Simulation summary

indium monosulfide in No. 160, start: r²SCAN | G0W0@r2SCAN | least direct gap by G0W0 from r2SCAN: 1.82 eV | excess of the least direct gap over the band gap by G0W0 from r2SCAN: 0.00 eV [lab value: InS (Pnnm): smallest direct gap 2.45 eV (single crystal, 290 K, electroreflectance)]